Hydrogen (H)'s ionization energy is 13.60 eV. What is the ionization energy of helium (He)? It is 24.59 eV. Tables give the ionization energy of lithium (Li) as 5.39 eV. The element beryllium (Be) has an ionization energy of 9.32 eV. Tables give the ionization energy of boron (B) as 8.30 eV. For carbon (C), the ionization energy is 11.26 eV. Nitrogen (N) has an ionization energy of 14.53 eV. The measured ionization energy of oxygen (O) is 13.62 eV. In the gas phase, fluorine (F) has an ionization energy of 17.42 eV as a free atom. The element neon (Ne) has an ionization energy of 21.56 eV.